Crystal  Space group  System  experiment  Theory  Cell volume per atom [Å^3/atom]
SbGa3P4  I-42m  -  -  PET-OMat-S (machine-learned potential)  23
Zr13Co8Au6Sn13  R3  -  -  DFT-r2SCAN  20
BaHg2P2  P-3m1  -  -  DFT-r2SCAN  26
ScCr2Al4  I4/mmm  -  -  DFT-r2SCAN  16
PbMg(CO3)2  R32  -  -  DFT-r2SCAN  12
BaSrMn2O6  P-6m2  superlattice period 1 + 1  -  DFT-r2SCAN  13
LuAuGe  P63mc  (0001) plane strained biaxially by +1.5%  unstrained LuAuGe (P63mc): volume = 19.68 Å³/atom (diffraction)  PET-OMAD-S (machine-learned potential)  20
Rb2PtTe2  Immm  -  -  r²SCAN+rVV10  34
NaBaBi  P63/mmc  -  NaBaBi (P-62m): volume = 36.16 Å³/atom (diffraction)  r²SCAN+rVV10  37
LaAu2Al2  I4/mmm  -  -  DFT-PBEsol  21
BaLa2BeO5  I4/mcm  -  BaLa2BeO5 (P21/c): volume = 14.01 Å³/atom (diffraction)  DFT-PBEsol  14
NSOF5  Pm  -  -  r²SCAN+D4  14